When Ca3Ga3TaSi2O14 (P321) is measured, a = 8.11, c = 4.983 Å (single crystal, single-crystal X-ray diffraction).
Q: What does HSE06+D3 give for langasite-type Ca3Ga3TaSi2O14?
A: The lattice constant a is 8.039 Å and the lattice parameter c is 4.951 Å.

Task: estimate the hybrid DFT (HSE06) result for K4SI2 (I4/mmm).
Answer: computed minimum direct band gap 2.49 eV, computed band gap with SOC 2.45 eV and computed minimum direct band gap with spin-orbit coupling 2.45 eV

Q: What does DFT (r2SCAN) give for MgPt(BO3)2 (R-3)?
A: The u_rms,∥c(Mg, 298 K) is 0.071 Å, the rms vibrational amplitude of magnesium in a direction perpendicular to c at 298 K is 0.069 Å, the u_rms,∥c(Pt, 298 K) is 0.054 Å, the rms vibrational amplitude of platinum in a direction perpendicular to c at 298 K is 0.045 Å, the u_rms,∥c(B, 298 K) is 0.072 Å and the rms vibrational amplitude of boron in a direction perpendicular to c at 298 K is 0.060 Å.

Q: What does r2SCAN+rVV10 give for ZrTi2Se3H3I3 (Cm) (remark: doubtful: it includes the strain energy of another functional's geometry)?
A: The E_f is -1.00 eV atom⁻¹.